Manganese (Mn) has an ionization energy of 7.43 eV.

What is the ionization energy of iron (Fe)? It is 7.90 eV.

The measured ionization energy of cobalt (Co) is 7.88 eV.

Tables give the ionization energy of nickel (Ni) as 7.64 eV.